First-principles data

At the r2SCAN meta-GGA level, Ag4Al3 (space group Cm, monoclinic) shows an E_hull of 29 meV per atom, an E_coh of 3.20 eV atom⁻¹, a DOS at E_F of 0.32 per eV per atom, a band value of the electronic specific heat coefficient of 5.32 mJ/(mol K²) and a ρ of 7.39 g/cm^3.
At the r2SCAN with the coupling to phonons level, hexagonal magnesium diboride shows a r2SCAN electronic specific heat coefficient γ, including any spin-orbit correction of 2.56 mJ/(mol K²). Experiment gives it a Sommerfeld coefficient of 2.601 mJ/(mol K²) (extrapolated to the upper critical field of 16 T, from the specific heat, on a powder).
According to r2SCAN meta-GGA, M-type terbium tantalate (TbTaO4) has a phonon contribution to the entropy (T = 50 K) of 8.4 J/(mol K), a phonon contribution to the entropy (T = 100 K) of 31.8 J/(mol K), a phonon contribution to the entropy (T = 200 K) of 80.4 J/(mol K), a phonon contribution to the entropy (T = 298 K) of 121.8 J/(mol K), a phonon contribution to the entropy (T = 600 K) of 210.6 J/(mol K) and a phonon contribution to the entropy (T = 1000 K) of 283.2 J/(mol K).
At the PBEsol+DMFT level, Sr2CuZnO4 (space group P4/mmm, tetragonal) (under biaxial strain of +2% in the (001) plane, other dimensions fixed) shows a γ_el of 54.656 mJ/(mol K²).
According to r2SCAN+U, ZnNiO2 (space group R-3m, rhombohedral) has a phonon contribution to the entropy (T = 50 K) of 3.2 J/(mol K), a phonon contribution to the entropy (T = 100 K) of 17.2 J/(mol K), a phonon contribution to the entropy (T = 200 K) of 53.2 J/(mol K), a phonon contribution to the entropy (T = 298 K) of 83.6 J/(mol K), a phonon contribution to the entropy (T = 600 K) of 146.8 J/(mol K) and a phonon contribution to the entropy (T = 1000 K) of 196.4 J/(mol K).
At the r2SCAN meta-GGA level, Mn2Co (space group I4/mmm, tetragonal) shows an E_hull of 0.0 meV per atom, an E_coh of 3.95 eV atom⁻¹, a DOS at E_F of 0.15 per eV per atom, a band value of the electronic specific heat coefficient of 1.08 mJ/(mol K²) and a ρ of 7.45 g/cm^3.
At the r2SCAN meta-GGA level, ZrVMn4 (space group R3m, rhombohedral) shows an E_hull of 141 meV per atom, an E_coh of 3.90 eV atom⁻¹, a DOS at E_F of 0.76 per eV per atom, a band value of the electronic specific heat coefficient of 10.68 mJ/(mol K²) and a ρ of 6.56 g/cm^3.
At the r2SCAN+rVV10 level, Ba2AuAl (space group R3m) shows an E_hull of 53 meV per atom, an E_coh of 3.47 eV atom⁻¹, a DOS at E_F of 0.68 per eV per atom, a band value of the electronic specific heat coefficient of 6.40 mJ/(mol K²), a ρ of 5.17 g/cm^3 and a SOC-corrected formation energy of -0.488 eV atom⁻¹.
At the PBEsol+DMFT level, VPt2S6 (space group P-3m1, trigonal) (at p = 4 GPa) shows a γ_el of 36.342 mJ/(mol K²).
At the r2SCAN meta-GGA level, hcp iridium (Ir) shows an E_hull of 90 meV per atom, an E_coh of 7.03 eV atom⁻¹, a DOS at E_F of 1.11 per eV per atom, a band value of the electronic specific heat coefficient of 2.62 mJ/(mol K²), a ρ of 22.38 g/cm^3 and a SOC-corrected formation energy of 0.087 eV atom⁻¹. Experimentally, Ir (fcc, Fm-3m) has a cohesive energy of 160 kcal/mol (heat of sublimation) and a Sommerfeld coefficient of 3.1 mJ/(mol K²). Experimentally, Ir (native iridium, Fm-3m) has a density of 22.65 g/cm³.
At the PBEsol+DMFT level, SrNiHgGa2 (space group P4/mmm, tetragonal) shows a γ_el of 6.515 mJ/(mol K²).
At the r2SCAN meta-GGA level, Ag2InGa (space group R-3m) shows an E_hull of 90 meV per atom, an E_coh of 2.70 eV atom⁻¹, a DOS at E_F of 0.33 per eV per atom, a band value of the electronic specific heat coefficient of 3.16 mJ/(mol K²) and a ρ of 8.77 g/cm^3.
According to PET-OMAD-S (machine-learned potential), TaRh (space group P4/mmm, tetragonal) has a 298.15 K entropy of 74.10 J/(mol K).
According to r2SCAN meta-GGA, Zr2TiNi2Pd2As4 (space group Pm, monoclinic) has an E_hull of 35 meV per atom, an E_coh of 4.93 eV atom⁻¹, a DOS at E_F of 0.17 per eV per atom, a band value of the electronic specific heat coefficient of 4.3 mJ/(mol K²) and a ρ of 7.72 g/cm^3.
According to PBEsol+DMFT, the VW3CN3 (11-20) surface (space group P3m1, trigonal) (film 4.3 angstroms in thickness) has a γ_el of 21.760 mJ/(mol K²).
At the r2SCAN meta-GGA level, ZrSi64 (space group P-43m, cubic) shows a heat capacity C_v at 50 K of 150 J/(mol K), a heat capacity C_v at 100 K of 500 J/(mol K), a heat capacity C_v at 200 K of 1040 J/(mol K), a heat capacity C_v at 298 K of 1300 J/(mol K), a heat capacity C_v at 600 K of 1528 J/(mol K) and a heat capacity C_v at 1000 K of 1586 J/(mol K).
At the r2SCAN meta-GGA level, La2YCo2B2N3 (space group I4/mmm, tetragonal) shows an E_hull of 52 meV per atom, an E_coh of 5.95 eV atom⁻¹, a DOS at E_F of 0.24 per eV per atom, a band value of the electronic specific heat coefficient of 5.6 mJ/(mol K²) and a ρ of 6.90 g/cm^3.
At the r2SCAN meta-GGA level, Ca2PdGe2 (space group C2/m, monoclinic) shows an E_hull of 4 meV per atom, an E_coh of 4.00 eV atom⁻¹, a DOS at E_F of 0.35 per eV per atom, a band value of the electronic specific heat coefficient of 4.15 mJ/(mol K²) and a ρ of 5.06 g/cm^3.
At the GGA-PBEsol level, CuAl (space group Pmma, orthorhombic) shows a coefficient of linear expansion at 300 K averaged over the three principal axes of 16.05 ×10⁻⁶ K⁻¹, a macroscopic Grüneisen parameter at 300 K of 2.094, a C_P(T = 300 K) of 47.30 J/(mol K) and a 298.15 K entropy of 58.20 J/(mol K). Experimentally, CuAl (body-centred orthorhombic) has a linear thermal expansion coefficient of 11.9 10⁻⁶/K. Experimentally, CuAl (C2/m) has a heat capacity of 48.2 J/(mol K) (298 K).
At the r2SCAN meta-GGA level, Na4NiCr3Se8 (space group R-3m, rhombohedral) shows an E_hull of 21 meV per atom, an E_coh of 3.46 eV atom⁻¹, a DOS at E_F of 0.13 per eV per atom, a band value of the electronic specific heat coefficient of 4.8 mJ/(mol K²) and a ρ of 4.76 g/cm^3.
At the r2SCAN+rVV10 level, K(NH3)2NH2 (space group C222_1, orthorhombic) shows a heat capacity C_v at 50 K of 32 J/(mol K), a heat capacity C_v at 100 K of 77 J/(mol K), a heat capacity C_v at 200 K of 124 J/(mol K), a heat capacity C_v at 298 K of 148 J/(mol K), a heat capacity C_v at 600 K of 188 J/(mol K) and a heat capacity C_v at 1000 K of 223 J/(mol K).
According to r2SCAN, quasi-harmonic to first order, at constant pressure, with the electrons' part, if any, wolframite-type indium niobate (InNbO4) has a r2SCAN-calculated heat capacity Cp at 300 K of 114.6 J/(mol K).
According to r2SCAN meta-GGA, Ca2Au3Al5 (space group Cmc2_1, orthorhombic) has an E_hull of 39 meV per atom, an E_coh of 3.84 eV atom⁻¹, a DOS at E_F of 0.35 per eV per atom, a band value of the electronic specific heat coefficient of 8.3 mJ/(mol K²), a ρ of 6.96 g/cm^3 and a SOC-corrected formation energy of -0.627 eV atom⁻¹.
According to PBEsol+DMFT, RuZnGaAl (space group F-43m) has a γ_el of 5.084 mJ/(mol K²).